Experimental results

Measurements on TiTl2I6O18 (R-3, hexagonal axes, 81 atoms per cell, 296 K, diffraction) yield a cell volume V of 1290 Å³. Measurements on RbNdP4O12 (C2/c, 72 atoms per cell, diffraction) yield a cell volume V of 984 Å³. By experiment, one obtains for ErSF (P4/nmm, 6 atoms per cell, single crystal, 293 K, single-crystal X-ray diffraction) a cell volume V of 96 Å³. By experiment, one obtains for NaAgF4 (I4/mcm, Z = 4, powder diffraction) a cell volume V of 324 Å³.